DFT results

Sn2PdCa [Cmcm], at 2 GPa by PET-OMat-S (machine-learned potential) → volume per atom 23 Å^3/atom
SnZr4Te10 [C2/m] by r2SCAN+D3(BJ) → density ρ 6.231 g/cm³, average nearest-neighbor distance ⟨dNN⟩ 2.897 Å, a 35.35 Å, unit cell dimension b 3.983 Å, lattice parameter c 6.661 Å, ∠(a, c) of the conventional cell 90.10 deg
RuV8(101) surface [I4/mmm], 11.2 Å film by DFT-PBEsol → near-Fermi-level density of states (DOS, window half-width ≈ 0.2 eV) 1.205 states/eV per atom
MAB phase AlMn2B2 by DFT-r2SCAN → s11(0 K) 2.93 1/TPa, s22(0 K) 3.77 1/TPa, s33(0 K) 5.88 1/TPa, s12(0 K) -0.83 1/TPa, s13(0 K) -0.39 1/TPa, s23(0 K) -1.05 1/TPa
NbCr2Y4SbO14 [C2/m] by a learned potential, at 300 K with vibrations, on a structure that the potential relaxed and DFT didn't → V(300 K) from an ML potential including phonons 11.98 Å^3/atom
α-V2Zn3O8, Cd-on-vanadium substitution, 1 in 4 by DFT-HSE06 (remark: doubtful: the cell isn't fully relaxed) → calculated largest energy gap near the Fermi level 1.873 eV, calculated energy separation between the highest filled and lowest empty states 1.873 eV, total magnetization of the cell 3 μ_B, largest single-site spin moment (m_max) 0.857 μ_B; vs lab value: undoped V2Zn3O8 (Cmce): band gap 2.96 eV (powder, UV-vis absorption edge with integrating sphere)
stannite CdAg2GeSe4 [I-42m] by Boltzmann equation in r2SCAN → mean phonon Γ/ω at room temperature (r2SCAN BTE) 8.48 %
Fm-3m Au(111) on P-3m1 CaCd2P2(0001) by r2SCAN+rVV10 (remark: this method failed a lab check: work of separation) → work of separation per unit area 1.34 J m⁻²
TiCe4O4S4 [C2/m] by DFT-r2SCAN → maximum ρλ over the transport axes 582 ×10⁻¹⁶ Ω m²
fluorite-type In2Pt, -2.4% biaxial strain in the (111) plane by LAK → volume per atom 23 Å^3/atom; vs lab value: unstrained In2Pt (Fm-3m): volume 21.48 Å³/atom (diffraction)
cubic In2ZnS4 by DFT-r2SCAN → S rms vibrational amplitude per axis at 0 K 5.0 pm, S rms vibrational amplitude per axis at room temperature 9.0 pm, Zn rms vibrational amplitude per axis at 0 K 4.8 pm, Zn rms vibrational amplitude per axis at room temperature 10.5 pm, In rms vibrational amplitude per axis at 0 K 4.1 pm, In rms vibrational amplitude per axis at room temperature 10.2 pm
CrCuRb2S4 [Fddd] by r2SCAN+rVV10 → net spin moment 0.1 μB/atom
AlAgMg5 [C2/c] by DFT-r2SCAN → maximum ρλ over the transport axes 17.0 ×10⁻¹⁶ Ω m²
NiCu4Ge2S7 [C2] by DFT-r2SCAN → density ρ 4.49 g/cm³; vs lab value: density 4.44 g/cm³ (monoclinic, calculated from X-ray cell)
Fe2MnSe4 [C2/m] by DFT-r2SCAN → manganese 3d density of states at the Fermi energy per eV per manganese atom 0.025, iron 3d density of states at the Fermi energy per eV per iron atom 0.24, selenium 4p density of states at the Fermi energy per eV per selenium atom 0.054
Pu2CeLi3Se6 [C2/m] by DFT-r2SCAN → energy above hull (E_hull) 0.0 meV/atom, cohesive energy 4.35 eV/atom, density ρ 6.26 g/cm³, formation energy E_f calculated with spin–orbit coupling (SOC) -1.803 eV/atom
Cu3Pd [I4/mmm] by DFT-HSE06 → softest optical mode frequency at q = 0 (negative if unstable) 142.7 cm^-1
Ba2ZrO4 (001) [I4/mmm] on an InGaSb2 (001) [P-4m2] [zincblende (100)] substrate by r2SCAN+rVV10 → work of separation per unit area 0.762 J m⁻², smallest cross-interface atomic separation 1.81 Å, dipole potential step across the interface -2.32 eV
Hf4SiC2P [P-6m2] by DFT-r2SCAN → shear modulus 126 GPa, Young's modulus E 306 GPa, Poisson's ratio σ 0.22, density ρ 10.8 g/cm³, bulk modulus −V(∂P/∂V) 178 GPa, universal anisotropy 0.09
ordered KZr0.5Ti0.5O3 [Cm], +1.6% uniaxial strain along [100] by DFT-PBEsol → volume per atom 13 Å^3/atom
wurtzite ZnTe [P6_3mc], I-on-Te substitution by r2SCAN+rVV10 with HSE06 band edges → zero-phonon line energy E_ZPL for capture of a hole by the defect with charge -1 1.92 eV, relaxation energy for hole capture in charge state -1 0.40 eV, average phonon energy ⟨ħω⟩ for hole trapping at a defect of charge -1 12 meV, lower bound on the HR factor for hole capture at charge -1 33.8, classical activation barrier to radiationless hole capture at a centre of charge -1 1.46 eV, Eem (radiative h⁺ capture, initial charge -1) 1.52 eV
Cs3AgSe2 [R-3c] by r2SCAN+rVV10 → energy above hull (E_hull) 0.0 meV/atom, cohesive energy 2.89 eV/atom, density ρ 4.22 g/cm³
Co9WTa2 [R3m] by DFT-PBEsol → near-Fermi-level density of states (DOS, window half-width ≈ 0.4 eV) 0.972 states/eV per atom
Mg3Y2La [P4/mmm] by DFT-r2SCAN → elastic constant C11 47.4 GPa, elastic constant C12 33.9 GPa, elastic constant C13 33.8 GPa, elastic constant C33 44.1 GPa, elastic constant C44 35.8 GPa, elastic constant C66 38.3 GPa